Calculated properties

Q: What does r2SCAN give for LaGaC (lanthanum gallium carbide) in C2/m, #12?
A: The ΔEf is -0.57 eV atom⁻¹.

Q: What does r2SCAN give for Mg2Rh2Zn intermetallic in P4/mbm, #127 (remark: metallic, and in good metals electrons carry most of the heat)?
A: The bulk-to-shear modulus ratio is 2.50, the longitudinal speed of sound is 5.03 km/s, the transverse sound velocity is 2.57 km/s, the average speed of sound is 2.88 km/s, the characteristic Debye temperature Θ is 340 K and the glass limit of κ_lat is 0.89 W m-1 K-1.

Q: What does PBE0 give for a complex of Al incorporated on the Hf sublattice and La incorporated on the Hf sublattice in monoclinic HfO2?
A: The pair binding energy (energy released on pairing) for Al_Hf^- + La_Hf^- ⇌ (Al_Hf–La_Hf)^2- is 0.42 eV.

Q: What does r2SCAN give for Na4Ga3Ti3O12Cl in P-43n, #218?
A: The magnetization M is 0.00 μB per atom.

Q: What does r2SCAN+rVV10 and r2SCAN give for Ba2ZnTe2F2 in P-4m2, #115 (remark: signs depend on the cell's orientation)?
A: The piezoelectric modulus d15 is 1.3 pC/N and the piezoelectric modulus d31 is -1.0 pC/N.

Task: estimate the PBEsol result for LaSnSbO6 in P312, #149.
Answer: bulk modulus B0 137 GPa

Q: What does r2SCAN+rVV10 give for Sr10Bi4O3 in I4/mmm?
A: The theoretical electronic band gap Eg with SOC included is 0.00 eV.

Q: What does r2SCAN + spin-orbit coupling give for PtSnS (platinum tin sulfide) in Pca2_1, #29 (remark: The undoped crystal's own electrons and holes change the coefficient by 10 μV/K or more up to 10¹⁹ per cm³ at 900 K, and the second set's often at heavier doping and lower temperature too. Those values hang on the gap, and on giving electrons and holes the same relaxation time. r2SCAN usually makes a gap too narrow. HSE06 gives these bands a gap of 1.03 eV)?
A: The Seebeck coefficient S (undoped, DOS scattering, 600 K) is -584 uV/K and the Seebeck coefficient S (undoped, DOS scattering, 900 K) is -375 uV/K.

Task: estimate the r2SCAN result for K2CuC2O6 in Fdd2, #43 (at 3 GPa).
Answer: cell volume per atom 12.9 Å³ per atom
In the lab, K2CuC2O6 (Fdd2) at ambient pressure shows a volume of 14.11 Å³/atom (diffraction).

Q: What does PBEsol give for ordered Ga0.5Al0.5N in Pmmn, #59 (-3% biaxial strain in the (100) plane)?
A: The cell volume per atom is 8.4 Å³ per atom.

Task: estimate the HSE06 result for SrCa3F8 in Pm-3m.
Answer: theoretical E_gap 9.23 eV

Q: What does r2SCAN give for LaCu2Si in R-3m?
A: The wavelength of the reflectance dip is 400 nm and the dip reflectance is 37 %.

Task: estimate the r2SCAN result for Pt6GaSb (platinum gallium antimonide) in Fm-3m, #225.
Answer: DOS within ~0.2 eV of EF 0.400 states/eV per atom

Q: What does HSE06 give for Mg6TiO8 (magnesium titanium oxide) in P4_332, #212?
A: The theoretical lowest direct bandgap is 5.26 eV, the volumetric mass density is 3.62 g/cc and the decomposition energy (negative if stable) is 50 meV/atom.

Q: What does r2SCAN shifted to the HSE06 gap give for Sr2Bi2O5 in P21/m?
A: The n(589 nm) for E ⊥ bc is 2.09, the index of refraction for b-polarized light (589 nm) is 2.15 and the refractive index along the c axis at 589 nm is 2.22.

Q: What does r2SCAN give for CaNi2Zn9 in P6/mmm?
A: The width of the hyperbolic region is 0.00 eV and the mean ε2 over 800–2500 nm (interband only, no Drude term) is 44.

Task: estimate the r2SCAN result for Y2PtAgAl4 in Amm2.
Answer: number of 4d electrons per yttrium atom in filled states 2.2, DOS-weighted average of E − EF over occupied Y 4d states -2.40 eV, number of 5d electrons per platinum atom in filled states 9.0, DOS-weighted average of E − EF over occupied Pt 5d states -4.07 eV, number of 4d electrons per silver atom in filled states 9.6 and DOS-weighted average of E − EF over occupied Ag 4d states -6.07 eV

Task: estimate the r2SCAN+U result for Sr6FeIr2O12 (strontium iron iridium oxide) in C2/m, #12.
Answer: elastic stiffness constant C11 228 GPa, elastic stiffness constant C12 112 GPa, elastic stiffness constant C13 80.6 GPa, elastic stiffness constant C22 226 GPa, elastic stiffness constant C23 82.1 GPa and elastic stiffness constant C33 250 GPa

Q: What does LDA give for NaBSiS4 in I-4, #82?
A: The ΔEf is -0.79 eV atom⁻¹.

Task: estimate the r2SCAN result for a (211) slab of PtZnGe (platinum zinc germanide) in F-43m, #216.
Answer: γ_surf 1.14 J/m2

Q: What does HSE06+D3 give for H6O2ICl in R3m, #160 (-3% biaxial strain in the (0001) plane)?
A: The lattice parameter a is 4.808 Å, the volumetric mass density is 2.320 g/cc, the mean nearest-neighbour distance is 1.229 Å, the min. I–1NN distance is 2.262 Å, the maximum first-shell bond length around iodine is 2.262 Å and the out-of-plane strain normal to (0001) is 5.335 %.

Task: estimate the r2SCAN + spin-orbit coupling result for electron carriers in Li2SnS3 (lithium tin sulfide) in C2/c, #15.
Answer: thermoelectric power (TEP) at 600 K with doping of 1e+18 per cubic centimetre -643 uV/K, thermoelectric power (TEP) at 600 K with doping of 1e+19 per cubic centimetre -446 uV/K, thermoelectric power (TEP) at 600 K with doping of 1e+20 per cubic centimetre -257 uV/K and thermoelectric power (TEP) at 600 K with doping of 1e+21 per cubic centimetre -99 uV/K

Task: estimate the r2SCAN+rVV10 result for PdZr2Te4 (palladium zirconium telluride) in C2/m, #12.
Answer: Bader partial charge averaged over Pd sites -0.13 e, Bader partial charge averaged over Zr sites 1.67 e and Bader partial charge averaged over Te sites -0.80 e

Task: estimate the r2SCAN result for dilute B incorporated on the Si sublattice in Co2AlSi2 (cobalt aluminum silicide) in P-3m1, #164.
Answer: ΔH_sol at saturation 1.98 eV and volume change -5.0 Å³ per solute atom

Q: What does r2SCAN give for YBiW2O9 (yttrium bismuth tungsten oxide) in C2/c, #15?
A: The volumetric mass density is 6.59 g/cc, the decomposition energy (negative if stable) is 37 meV/atom and the cohesive energy Ec is 6.16 eV atom⁻¹.

Task: estimate the LDA result for a (110) slab of MgBeSe2 (magnesium beryllium selenide) in I-42d, #122 (6.0 Å film) (remark: doubtful: it includes the strain energy of another functional's geometry).
Answer: γ_surf 0.63 J/m2

Task: estimate the r2SCAN result for ordered AlP0.875As0.125 in R3m, #160.
Answer: lowest ω_opt(Γ) (< 0 if imaginary) 49.06 1/cm, mean phonon thermal conductivity κph at a temperature of 300 K 58.60 W m-1 K-1, phonon thermal conductivity κph in the plane normal to c at 300 K 70.73 W m-1 K-1, c-axis κ_lat at 300 K 34.34 W m-1 K-1 and mean κ_lat of the monoisotopic crystal at T = 300 K 58.60 W m-1 K-1

Q: What does r2SCAN+U+rVV10 give for C3H7MnNO6 in Pna2_1, #33?
A: The bulk-to-shear modulus ratio is 2.49, the longitudinal speed of sound is 4.74 km/s, the transverse sound velocity is 2.42 km/s, the average speed of sound is 2.71 km/s, the characteristic Debye temperature Θ is 384 K and the glass limit of κ_lat is 1.2 W m-1 K-1.

Task: estimate the r2SCAN result for SrFeGe2 (strontium iron germanide) in P2_1/m, #11.
Answer: nearest-neighbour bond length d(Fe–Ge) 2.44 Å and nearest-neighbour bond length d(Sr–Ge) 3.26 Å

Task: estimate the HSE06 result for Rb2MgBr2Cl2 in I4/mmm, #139 (on the lattice of Cs2MgBr2Cl2).
Answer: average electron effective mass 0.38 m_0

Task: estimate the r2SCAN result for Cs9Pt3In5 intermetallic in P-6m2, #187 (wavelength: 633, thickness: 10).
Answer: a* 0.00, CIE b* 3, chroma C* 3, solar absorptivity of a planar surface 62 %, visible light transmittance of a film 10 nm thick 67 % and width of the spectral range with hyperbolic behavior 0.00 eV

Task: estimate the r2SCAN+U result for NbV2O6 (niobium vanadium oxide) in P1, #1.
Answer: average Bader volume per Nb atom 10.0 Å^3, average Bader volume per V atom 7.5 Å^3 and average Bader volume per O atom 13.0 Å^3